GGA-PBEsol run on ordered Sc0.25Ga0.25Al0.5N [#111], +2.4% biaxial strain in the (001) plane finished: lowest optical phonon at the zone centre (negative if imaginary) = 201.6 cm⁻¹
GGA-PBEsol run on AlB2-type ThAl2 finished: resistivity at 300 K of a square wire 8 nm wide, with spin-orbit coupling = 75.4 μΩ cm
r²SCAN run on AcBiFe2O6 [Cm] finished: largest atomic moment = 3.72 μB, magnetisation = 0.00 T, lead of parallel spins over the best other order = -298 meV per magnetic atom
r²SCAN run on BaFBr [#129], on the lattice of BaFCl finished: theoretical smallest direct gap = 5.251 eV; vs experiment: unstrained BaFBr (P4/nmm): optical gap = 7.6 eV (excitation spectrum threshold)
r2SCAN+rVV10 run on ordered EuI1.5Br0.5 [#11] finished: largest atomic moment = 6.92 μB, magnetisation = 0.79 T, lead of parallel spins over the best other order = 1 meV per magnetic atom
r2SCAN+U run on MnPd2F6 (manganese palladium fluoride) [#3] finished: volume = 13 Å³/atom
optB88-vdW run on TaSe2 (tantalum selenide) [#194], freestanding sheet, 3 layers finished: cleavage energy = 0.4 J/m2
r²SCAN run on ordered HfSe0.5Te1.5 [#156] finished: theoretical band gap = 0.0 eV